Simulation summary

[HSE06] LiCaSb (space group Pnma): calculated bandgap = 1.23 eV
[r²SCAN] K4MgTe3O12 (space group P1): calculated bandgap = 1.96 eV
[r²SCAN] In5GaSe6, sheet, +0.75% biaxial strain in its plane (remark: doubtful): orientationally averaged effective hole mass (harmonic average) = 3.761 m_0
[PBEsol] wurtzite ZnSe (space group P6_3mc) (remark: doubtful): static k value = 10.0; vs measured: ZnSe (F-43m): static permittivity 9.2 (300 K)
[r²SCAN] YAlO3 (space group Imma), -1.5% uniaxial strain along [100]: mean atomic volume = 10.0 A^3/atom; vs measured: unstrained YAlO3 (P63/mmc): volume 12.34 Å³/atom (diffraction)
[r²SCAN] Cs2Pd3S4 (space group Fmmm): D_calc = 4.87 g/cm3, energy above the lowest-energy combination of other phases = -103 meV atom⁻¹, atomization energy per atom = 3.73 eV per atom; vs measured: Cs2Pd3S4 (C2/m): density 4.93 g/cm³ (pycnometry)
[VASP (mBJ)] 1.42 µm of AlGaAsP, doped to 1e15 cm⁻³ (remark: an upper limit): base-10 logarithm of the tunnel current density at breakdown = -20 A/cm²
[HSE06] TlBi2O4Cl (space group P4/mmm): calculated bandgap = 2.32 eV
[PBEsol] Ru3Ag (space group P4/mmm): mean atomic volume = 14.2 A^3/atom
[rev-vdW-DF2] rock salt LaSe: mean atomic volume = 28.4 A^3/atom; vs measured: volume 27.65 Å³/atom (diffraction)
[PBE force theorem, Monte Carlo] VBr2 (space group Pnn2), transition: Néel: Néel temperature from the magnetic force theorem = 256 K; vs measured: VBr2 (P-3m1): Néel temperature 29.5 K (by neutron powder diffraction)
[r²SCAN] Ti4Ir7Ge6 (space group Im-3m): electronic density of states near the Fermi level (within about 0.4 eV) = 0.479 states/eV per atom
[PET-OMAD-S (machine-learned potential)] Mo2AsP (space group P-6m2): mean atomic volume = 14.9 A^3/atom
[r²SCAN] WMnB2 (space group Amm2): calculated bandgap = 0.00 eV
[PBE+D3(BJ)] InGaSe2 (space group Cm), sheet, 2 layers: cleavage energy = 0.31 J/m^2
[PBEsol] WRuSi (space group P31m), Ge_Si center (3-fold site), on 1 of 9 sublattice sites (remark: doubtful: the average over energy may be far from the value at the Fermi level itself, and can even change the other way): electronic density of states near the Fermi level (within about 0.4 eV) = 0.844 states/eV per atom
[r2SCAN+rVV10] Na2RaCdAs2 (space group Pmc2_1): D_calc = 5.25 g/cm3, energy above the lowest-energy combination of other phases = 1 meV atom⁻¹, atomization energy per atom = 2.63 eV per atom
[r²SCAN] Os2B (space group P6_3/mmc), spin-unpolarized: K0 = 387 GPa
[r2SCAN+U] Li2FeBO4 (space group I2_12_12_1): enthalpy of formation = -2.18 eV per atom
[r2SCAN+U] K2NiO3 (space group Imma): magnetic moment per atom = 0.00 μB per atom
[PBEsol] MgCdAl4O8 (space group F-43m), keeping the MgZnAl4O8 lattice: calculated direct band gap = 3.899 eV
[r2SCAN+D4, for the best-conducting or the mean polarisation] ZrCl3 (space group R-3c): photon energy for an interband contribution of 1 to the imaginary permittivity (light polarized along the best-conducting direction or polarization-averaged) = 5.00 eV, Epl of the lowest plasmon mode (best-conducting or average polarization) = 2.39 eV
[r²SCAN] Sr4Ta2O9 (space group P321): D_calc = 6.32 g/cm3, energy above the lowest-energy combination of other phases = 20 meV atom⁻¹, atomization energy per atom = 6.50 eV per atom
[r2SCAN+rVV10] AlB2-type YSi2: D_calc = 4.24 g/cm3, energy above the lowest-energy combination of other phases = 91 meV atom⁻¹, atomization energy per atom = 5.24 eV per atom, DOS(EF) = 0.61 per eV per atom; vs measured: density 4.265 g/cm³ (hexagonal, X-ray)
[r²SCAN] SrRhIrSi2 (space group I-4m2): D_calc = 8.14 g/cm3, energy above the lowest-energy combination of other phases = -6 meV atom⁻¹, atomization energy per atom = 5.72 eV per atom, DOS(EF) = 0.24 per eV per atom
[mBJ] Sr2ZnP2 (space group I4/mmm): CBM effective mass = 0.53 m_0
[r2SCAN+U] Li2CoSiO4 (space group Pm): mean atomic volume = 10.3 A^3/atom
[r2SCAN+U] ZnFeOF3 (space group Cc): maximum altermagnetic spin splitting = 0.32 eV, mean altermagnetic spin-splitting energy ⟨ΔE⟩ = 0.064 eV, energy by which the lowest altermagnetic ordering is favored over its best non-AM competitor = 5.1 meV per magnetic atom
[PBEsol] CsCl-type IrAl, (001) biaxial strain, ε = -0.5%: calculated bandgap = 0.00 eV
[r2SCAN+rVV10] TlAuS2 (space group P2/c): D_calc = 7.63 g/cm3, energy above the lowest-energy combination of other phases = 61 meV atom⁻¹, atomization energy per atom = 3.26 eV per atom
[PBE] rock salt AgCl: enthalpy of formation = -0.45 eV per atom; vs measured: formation enthalpy -127 kJ/mol (cubic, 298 K)
[r2SCAN+rVV10] Be2(BH4)F3 (space group P21): D_calc = 1.52 g/cm3, energy above the lowest-energy combination of other phases = 27 meV atom⁻¹, atomization energy per atom = 4.24 eV per atom